Calculations on rock-salt RbCl with HSE06+BSE yield a lowest direct exciton binding energy of 1.100 eV, an excitation energy of the lowest-lying bright excitonic state of 5.069 eV and a n(589 nm) with excitonic effects of 1.698. In the lab, it shows a refractive index of 1.494 (powder, at 589 nm, grain immersion in white light).
With r2SCAN+rVV10, we obtain for As1 Cl1 S2 Sr4 (space group I4/mmm, No. 139) an average Bader charge of Sr of 1.49 e, an average Bader charge of As of -1.99 e, an average Bader charge of S of -1.55 e and an average Bader charge of Cl of -0.89 e.
With r2SCAN+rVV10, we obtain for a (100)-oriented Ru1 Se1 Te1 surface (space group P213, No. 198) an E_vac − E_VBM of 5.13 eV.
With r2SCAN+U shifted to the HSE06 gap, we obtain for Cu1 Mg30 O32 Ti1 (space group P4/mmm, No. 123) a long-wavelength index of refraction of 1.70, an ε∞ of 2.88, an index of refraction n for 589 nm light of 1.71, a birefringence Δn at long wavelengths of 0.034, an optical anisotropy Δn (589 nm) of 0.041 and a Vd of 58.